DFT results

Q: What does PBEsol give for GaBP₂ (space group P4̄m2) (+2% isotropic strain within the (001) plane)?
A: The C33 is 202.6 GPa, the C44 is 97.52 GPa, the E(ε) − E(0) is 8.193 meV per atom, the ⟨σ∥⟩ (tension positive) is 4.139 GPa, the Voigt-Reuss-Hill Poisson ratio ν_VRH is 0.195 and the longitudinal sound velocity vl (polycrystalline) is 7.556 km/s.

Q: What does PBE+D3 give for Al₂PSb (space group P4̄m2) (at 1 GPa)?
A: The reciprocal of the direction-averaged inverse hole effective mass is 0.241 m0.

Task: estimate the r2SCAN+rVV10 result for ZrNbAs (space group I4/mmm).
Answer: formation energy with respect to competing phases 38 meV per atom and DOS at EF 0.49 per eV per atom

Q: What does r2SCAN give for CrNbN₂ (space group P6₃/mmc)?
A: The volumetric mass density is 7.23 g/cc, the cohesive energy is 5.92 eV atom⁻¹ and the DOS at EF is 0.095 per eV per atom.

Task: estimate the r2SCAN result for CaB₂C₆ (space group P6/mmm).
Answer: optical transmission window width above the lowest-energy plasmon 0.04 eV, width of the photon-energy range with indefinite permittivity 1.02 eV, chroma C* 5, L* colour parameter 76, redness (a*) -1 and b* value -5

Q: What does PBEsol+DMFT at 600 K with a fixed double counting give for Nb₂MnCo₂Ga (space group R3̄m) (double counting: fixed, kelvin: 600)?
A: The smaller of the magnetic-ion shares of the valence and conduction band edge states in DMFT, taken as 0 when no gap exists or a wide band sets it is 0.0 %.

Q: What does r2SCAN give for BaAgF₆ (space group P1̄)?
A: The total magnetic moment per atom is 0.00 Bohr magnetons per atom.

Q: What does r2SCAN give for Y2Mn2O5N (space group Pmn21)?
A: The total magnetic moment per atom is 0.00 Bohr magnetons per atom.

Q: What does PET-MAD-S 1.6 (machine-learned potential) give for C15 TaV₂ (space group Fd3̄m)?
A: The lowest optical phonon frequency at Γ (imaginary shown as negative) is 146.3 cm^-1.

Q: What does r2SCAN+rVV10 give for ZrTa₂ (space group I4/mmm)?
A: The E_form is 0.12 eV atom⁻¹.

Task: estimate the PBEsol result for L12 Pd₃Sn (lattice parameters set to Pd₃Pb values).
Answer: average nearest-neighbor distance ⟨dNN⟩ 2.855 Å and average distance from the Sn site to its 12 nearest neighbors 2.855 Å

Task: estimate the r2SCAN result for Hf₃Ni₄Os₃B₂ (space group R3m).
Answer: volumetric mass density 14.08 g/cc, formation energy with respect to competing phases 211 meV per atom, cohesive energy 6.57 eV atom⁻¹ and DOS at EF 0.70 per eV per atom

Q: What does r2SCAN give for Mn₂FeNi (space group P4mm)?
A: The rms electron velocity at the Fermi level is 3.46 10⁵ m/s.

As measured, BaB2O4 (β, R3) has a bulk modulus of 60.6 GPa.
Q: What does r2SCAN+rVV10 give for BBO (space group Pbcn)?
A: The bulk modulus is 68 GPa.

Q: What does r2SCAN+rVV10 give for Lu4PtTe4 (space group P-43m)?
A: The solar absorptance αs (flat surface) is 55 %.

Q: What does r2SCAN give for magnesium on the beryllium site (Mg_Be) in anti-bixbyite beryllium phosphide (1/24 substitution)?
A: The substitution energy E_sub is -0.16 eV.

Q: What does r2SCAN give for TaWMo₂ (space group Fm3̄m)?
A: The E_form is -0.14 eV atom⁻¹.

Task: estimate the PBE+D3(BJ) result for a sheet of 4Hb-TaSe2 (space group P63/mmc) (1 layer) (remark: doubtful).
Answer: cleavage energy Ecl 0.70 J/m²

Task: estimate the HSE06 result for Sr₃ThN₃H (space group Pm3̄m).
Answer: E_form -0.92 eV atom⁻¹

Task: estimate the r2SCAN result for CrMn₃Sb₄ (space group P2/m).
Answer: calculated band gap 0.00 eV

Task: estimate the r2SCAN result for Sr₂NbMoO₆ (space group I4/m).
Answer: volumetric mass density 5.89 g/cc and cohesive energy 6.19 eV atom⁻¹

Task: estimate the r2SCAN+U result for CoTiAs₂O₆ (space group R3).
Answer: max. atomic moment 2.60 μ_B, μ_0M_s 0.00 T and ferromagnetic stabilization energy relative to the lowest competing magnetic order -1.9 meV per magnetic atom

Q: What does r2SCAN give for BiSb(PO₄)₂ (space group Pm) (remark: with a line 95% as strong at 346 cm⁻¹)?
A: The position of the strongest Raman peak between 120 and 400 cm⁻¹ is 251 cm^-1.

Task: estimate the PET-OMat-S+D3(BJ) (machine-learned potential) result for a 2D sheet of Zr₂N₂ClBr (space group R3m) (2-layer stack).
Answer: cleavage energy Ecl 0.31 J/m²

Measurements on CsSnCl3 (P21/c) find an optical gap of 3.33 eV (at room temperature, by UV-visible absorption spectroscopy, on a powder).
Task: estimate the HSE06 result for monoclinic cesium tin chloride.
Answer: calculated minimum vertical gap between the valence and conduction bands 3.61 eV and calculated energy gap including spin-orbit interaction 3.55 eV

Task: estimate the r2SCAN result for ThRh₄Si₆ (space group P6̄m2).
Answer: volumetric mass density 8.11 g/cc, formation energy with respect to competing phases 170 meV per atom, cohesive energy 5.76 eV atom⁻¹ and DOS at EF 0.28 per eV per atom

Task: estimate the HSE06 result for K2Li4UO6 (space group P-3m1).
Answer: calculated band gap 4.01 eV

In the lab, Fe8N (I4/mmm) shows an ordered moment of 2.8 μB (α'', powder, for Fe, 298 K, average over Fe sites, approximate, neutron diffraction) and a saturation magnetisation of 2.3 T (α'', bulk material).
Task: estimate the r2SCAN result for alpha″-Fe₈N.
Answer: max. atomic moment 3.02 μ_B, μ_0M_s 2.43 T, magnitude of the spin polarization at the Fermi level 39 % and ferromagnetic stabilization energy relative to the lowest competing magnetic order 143 meV per magnetic atom

Task: estimate the r2SCAN result for CsCr₃O₈ (space group C2/m).
Answer: volumetric mass density 3.48 g/cc, formation energy with respect to competing phases -31 meV per atom and cohesive energy 4.90 eV atom⁻¹

Task: estimate the optB88-vdW result for VMoC (space group R3m) (remark: doubtful: it includes the strain energy of another functional's geometry).
Answer: E_form -0.26 eV atom⁻¹

In experiments on unstrained SiC (4H, P63mc), the hole mass is 1 m_e (300 K).
Q: What does GFN1-xTB (tight binding) give for 27R-silicon carbide (space group R3m) (+2.4% isotropic strain within the (0001) plane)?
A: The reciprocal of the direction-averaged inverse hole effective mass is 0.752 m0.

Q: What does GW (G0W0@PBE) give for NaCl-type lithium hydride (-1% isotropic strain within the (001) plane)?
A: The calculated min. direct gap is 4.773 eV.